First-principles data

| crystal | symmetry | system | functional | remark | result | measured |
|---|---|---|---|---|---|---|
| Cs3MnO4 | I-42m, no. 121 | - | PBE | - | mass per unit volume 4.34 g cm⁻³; formation energy ΔE_cp relative to the most competing phases -98 meV/atom; cohesive energy 3.97 eV per atom | - |
| zinc-blende ZnSe | F-43m | +2.25% biaxial strain in the (001) plane | PBEsol | - | atomic volume 22.7 Å3/atom | unstrained ZnSe (F-43m): volume = 22.76 Å³/atom (diffraction) |
| zinc-blende cadmium monosulfide | - | under biaxial strain of -2.25% in the (111) plane, other dimensions fixed | LDA | - | hole conductivity effective mass (directional harmonic mean) 0.292 m_e; strain-induced change in total energy 12.42 meV/atom; mean in-plane stress σ_∥ (positive = tensile) -3.857 GPa | unstrained CdS (P63mc): hole mass = 0.8 m_e (300 K) |
| KAgCa2Br6 | Cmc21 | - | r2SCAN+rVV10 | - | calculated smallest direct gap 3.75 eV | - |
| ThAu2Hg | Cmcm, no. 63 | - | r²SCAN | - | formation energy -0.61 eV per atom | - |
| TaTiAl2 | P4/mmm, no. 123 | superlattice with 1/1 periodicity | PBE | - | density of states N(E) averaged over approximately E_F ± 0.4 eV 0.672 states/eV per atom | - |
| CaPbSn2F4I4 | P4mm, no. 99 | superlattice with 1/1 periodicity | LDA | doubtful: it includes the strain energy of another functional's geometry | formation energy -2.01 eV per atom | - |
| ZrSn2O6 | Pnnm, no. 58 | - | r²SCAN | - | formation energy ΔE_cp relative to the most competing phases 27 meV/atom | - |
| RbAuO2 | Cmcm, no. 63 | - | HSE06 | - | calculated smallest direct gap 3.86 eV; mass per unit volume 5.90 g cm⁻³; formation energy ΔE_cp relative to the most competing phases -113 meV/atom | density = 6.2 g/cm³ (KCuO2 type, X-ray diffraction) |
| Mn3CrO6 | P1 | - | r2SCAN+U | - | formation energy -2.06 eV per atom | - |
| CsAlGeSi4 | I-4m2 | - | r²SCAN | - | mass per unit volume 3.40 g cm⁻³; formation energy ΔE_cp relative to the most competing phases 88 meV/atom; cohesive energy 3.85 eV per atom; N(E_F) 0.11 per eV per atom | - |
| Cs2SnGeCl6 | R3m, no. 160 | - | r2SCAN+rVV10 | - | mass per unit volume 3.45 g cm⁻³; formation energy ΔE_cp relative to the most competing phases 48 meV/atom; cohesive energy 3.34 eV per atom | - |
| La2FeN3 | Immm, no. 71 | - | r²SCAN | - | mass per unit volume 6.97 g cm⁻³; formation energy ΔE_cp relative to the most competing phases -11 meV/atom; cohesive energy 5.68 eV per atom | - |
| zinc-blende cadmium(II) telluride | F-43m, no. 216 | - | PBEsol | - | hole conductivity effective mass (directional harmonic mean) 0.115 m_e | hole mass = 0.66 m_e (zincblende, 77 K) |
| Ni2Hf2SeS3 | P3m1, no. 156 | - | r2SCAN+rVV10 | - | magnetic moment per atom 0.00 μB/atom | - |
| HoPd6Ge3 | P-6m2, no. 187 | - | a learned potential, quasi-harmonic to first order, on a structure that the potential relaxed and DFT didn't | - | direction-averaged linear CTE at room temperature (MLIP) 11.3 ppm/K; MLIP-predicted mean CLTE, 300 K to 1000 K 11.7 ppm/K; MLIP-predicted mode-averaged Gruneisen parameter at room temperature 2.02; constant-volume temperature derivative of pressure at room temperature from a machine-learned force field 4.87 MPa/K; axial thermal expansivity along a at room temperature using a machine-learned force field 10.5 ppm/K; linear thermal expansion coefficient along the b axis at room temperature from a machine-learned potential 10.5 ppm/K | - |
| In2PSb | P3m1, no. 156 | - | PET-OMAD-S (machine-learned potential) | - | bulk modulus K 50 GPa | - |
| SrGeTeO6 | P312, no. 149 | - | r²SCAN | - | electron effective mass 0.49 m_e | - |
| WSeBr4 | I4 | - | r2SCAN+rVV10 | - | atomic volume 31.3 Å3/atom | - |
| Na3As-type trisodium antimonide | - | (0001) biaxial strain, ε = +2% | PBEsol | - | calculated E_g^dir 0.382 eV | unstrained Na3Sb (α, P63/mmc): band gap = 1.1 eV |
| AgTaCl8 | P2/c, no. 13 | - | r2SCAN+rVV10 | - | formation energy -1.14 eV per atom | - |
| rutile magnesium difluoride | P4_2/mnm, no. 136 | - | HSE06@PBE | - | calculated energy gap 9.29 eV | band gap = 12.2 eV |
| ScSn3Cl9 | R-3, no. 148 | - | r2SCAN+rVV10 | - | mass per unit volume 3.33 g cm⁻³; formation energy ΔE_cp relative to the most competing phases 33 meV/atom; cohesive energy 3.61 eV per atom | - |
| LaAgAs2 | Pnma, no. 62 | - | r²SCAN | - | atomic volume 22.9 Å3/atom | - |